crystal; symmetry; case; functional; result; lab value
strontium vanadium molybdenum germanide (Sr3V2MoGe3); Pmm2, #25; -; r2SCAN; formation energy per atom -0.41 eV/atom; -
aluminum vanadium oxide (AlVO4); C2221, #20; -; r2SCAN; crystallographic density Dx 1.89 g/cm³; -
rubidium calcium vanadium fluoride (Rb2CaV3F12); R-3m, #166; -; HSE06; theoretical electronic band gap 0.00 eV; -
C2H6KO10P2V2; P-1, #2; -; r2SCAN+U+rVV10; "shortest H–O bond length 0.98 Å; shortest H–C bond length 1.09 Å; shortest P–O bond length 1.52 Å; shortest V–O bond length 1.61 Å; shortest K–O bond length 2.67 Å"; -
Li3ScCd4 intermetallic; P4/mmm, #123; -; r2SCAN; "bare conduction-electron plasma energy Ep 5.95 eV; lowest bare plasma energy over all polarisations 5.67 eV; lowest bulk plasmon energy 10.49 eV; plasmonic quality factor −ε1/ε2 at 633 nm 0.63; solar absorptivity of the opaque material 27 %; luminous transmittance of a 10 nm thick film 28 %"; -
HfS2/SnS heterobilayer; -; -; HSE06 with r2SCAN's spin-orbit shift; "theoretical energy gap of SnS 2.13 eV; theoretical energy gap of HfS2 2.01 eV"; -
actinium gallium telluride (Ac2Ga2Te); R-3m, #166; (01-18) surface plane; r2SCAN+D4; workfunction 3.37 eV; -
lanthanum yttrium scandium selenide (LaYSc2Se4); P2/m, #10; -; r2SCAN; "Se 4p PDOS per atom integrated over occupied states 4.6; occupied Se 4p band center relative to the Fermi level -5.04 eV"; -
InAl3P2As2; P1, #1; P-site Si (next to 3 Al and 1 In), site fraction 1/12; r2SCAN; "theoretical largest energy gap near the Fermi level 1.353 eV; theoretical energy gap between occupied and unoccupied states 0.000 eV"; -
alpha-Zr; -; -; EAM (force field); mean atomic volume 23.2 Å^3/atom; volume = 23.28 Å³/atom (diffraction)
strontium iridium silver germanide (SrIrAgGe); P4/nmm, #129; -; r2SCAN; "Ir 5d PDOS per atom integrated over occupied states 8.2; occupied Ir 5d band center relative to the Fermi level -3.18 eV; Ag 4d PDOS per atom integrated over occupied states 9.9; occupied Ag 4d band center relative to the Fermi level -4.82 eV; Ge 4s PDOS per atom integrated over occupied states 1.6; occupied Ge 4s band center relative to the Fermi level -9.13 eV"; -
lithium uranium fluoride (Li2UF6); P-31m, #162; -; r2SCAN+U; magnetic polarization J 0.21 T; -
zirconium cobalt germanide (Zr4CoGe); P4/mcc, #124; -; r2SCAN; crystallographic density Dx 7.11 g/cm³; -
Ca6Ir2In; Immm; -; r2SCAN; "Ir 5d PDOS per atom integrated over occupied states 8.7; occupied Ir 5d band center relative to the Fermi level -2.06 eV; In 5s PDOS per atom integrated over occupied states 1.6; occupied In 5s band center relative to the Fermi level -5.47 eV; In 5p PDOS per atom integrated over occupied states 3.3; occupied In 5p band center relative to the Fermi level -1.51 eV"; -
CsLi2SeCl; I4mm, #107; -; SCAN+rVV10; formation energy per atom -1.74 eV/atom; -
Y2OI3; C2/m; -; r2SCAN+rVV10; "dE_g/dP -56.4 meV/GPa; theoretical ∂Eg/∂(ln V) 0.91 eV; theoretical dE_g^dir/d ln V 0.67 eV; bulk modulus 16.2 GPa"; -